SrPd₄Bi₂ (P4₂/mnm), (001)-oriented surface, 10.9 Å film by r2SCAN -> E_vac − E_F 3.87 eV
Ti3NiAl2N (Fd-3m), (100) surface, ending in 4 Ti over Ti by r2SCAN -> E_vac − E_F 3.78 eV
Sc₅Ga₂Sb₂ (Cmce), (100)-oriented surface by r2SCAN -> E_vac − E_F 4.47 eV
Ni₆Si₂B (P6̄2m), (112̄0)-oriented surface, outermost layer 2 Ni, subsurface Si₂B by r2SCAN -> E_vac − E_F 4.80 eV
Mg₃Ni₂ (P4/mbm), (221)-oriented surface, no spin by r2SCAN -> E_vac − E_F 3.71 eV
full-Heusler Ni₂MnGe, (100)-oriented surface, outermost layer half a layer of Ni, subsurface MnGe by r2SCAN -> E_vac − E_F 4.32 eV
MgZrPt₂ (Fm3̄m), (111)-oriented surface, outermost layer half a layer of Mg, subsurface Pt by r2SCAN -> E_vac − E_F 3.96 eV
NiSbTe (Pmn2₁), (011)-oriented surface, outermost layer Te, subsurface Sb by r2SCAN -> E_vac − E_F 4.76 eV
Ca₃YTi₄O₁₂ (Pm), (100)-oriented surface, outermost layer 2 O, subsurface O by r2SCAN -> E_vac − E_F 2.95 eV
Ti2Nb (P6/mmm), (20-21) surface by r2SCAN -> E_vac − E_F 3.43 eV
Sc₆Se₅ (C2/m), (101̄)-oriented surface by r2SCAN -> E_vac − E_F 3.13 eV
WMo (Cmmm), (131) surface by r2SCAN -> E_vac − E_F 4.21 eV
Y₇Au₂Te₂ (Imm2), (010)-oriented surface, outermost layer Y, subsurface Y and Y by r2SCAN -> E_vac − E_F 3.31 eV
CaAs3 (P-1), (010) surface, ending in Ca over 2 As by r2SCAN -> E_vac − E_F 3.44 eV
delafossite EuCuO₂, (0001)-oriented surface, outermost layer half a layer of Cu, subsurface O by r2SCAN -> E_vac − E_F 4.44 eV
Sc3P (Pnma), (100) surface, ending in Sc over Sc by r2SCAN -> E_vac − E_F 2.95 eV
Ni₄Si (I4/m), (110)-oriented surface, 15.3 Å film by r2SCAN+rVV10 -> E_vac − E_F 4.55 eV
ZrSi2-type hafnium digermanide, (001)-oriented surface, outermost layer HfGe₂, subsurface HfGe₂ by r2SCAN -> E_vac − E_F 4.26 eV
MoB₂ (molybdenum diboride) (R3̄m), (101̄7)-oriented surface by PBEsol -> E_vac − E_F 4.85 eV
NaBi3O8 (Cmmm), (011) surface by r2SCAN+rVV10 -> E_vac − E_F 4.92 eV
HoCu₄Ag (F4̄3m), (100)-oriented surface, outermost layer half a layer of Cu, subsurface Ho by r2SCAN -> E_vac − E_F 3.70 eV
CoO (cobalt monoxide) (P6₃mc), (101̄0)-oriented surface, 14.9 Å film by BEEF-vdW (remark: not the ground state; doubtful) -> E_vac − E_F 5.92 eV; vs observed: CoO (Fm-3m): work function 4.6 eV (photoemission spectroscopy)
Sr3Fe2RuO9 (P-3m1), (01-12) surface, ending in half a plane of O over 0.5 Ru (out of SrRuO), half a plane of O and SrFeO by r2SCAN -> E_vac − E_F 4.86 eV
Fe₆GeSi (P4/mmm), (101)-oriented surface, outermost layer 2 Fe, subsurface GeSi by r2SCAN -> E_vac − E_F 3.84 eV
HfNb₂C₂ (R3̄m), (0001)-oriented surface by r2SCAN -> E_vac − E_F 4.68 eV
SrCaAg2 (P4/mmm), (110) surface, 8.0 Å film by HSE06 -> E_vac − E_F 2.70 eV
TmCd3 (Cmcm), (110) surface, ending in Cd over Cd and Cd by r2SCAN -> E_vac − E_F 4.03 eV
Fe₅Ir (Cmmm), (110)-oriented surface, outermost layer half a layer of Fe, subsurface Fe, Fe and Ir by r2SCAN -> E_vac − E_F 3.95 eV
Cr (chromium metal) (Im3̄m), (110)-oriented surface, outermost layer Cr, subsurface Cr by r2SCAN -> E_vac − E_F 4.66 eV; vs observed: Cr (Im-3m): work function 4.5 eV
Li₆Pd₅As (C2/m), (021)-oriented surface by r2SCAN -> E_vac − E_F 4.08 eV
ScTeSe (Cmcm), (021)-oriented surface, outermost layer Se, subsurface Te by r2SCAN+rVV10 -> E_vac − E_F 4.99 eV
Y₂MgSi₂ (P4/mbm), (100)-oriented surface, outermost layer Mg, subsurface Si by r2SCAN -> E_vac − E_F 3.89 eV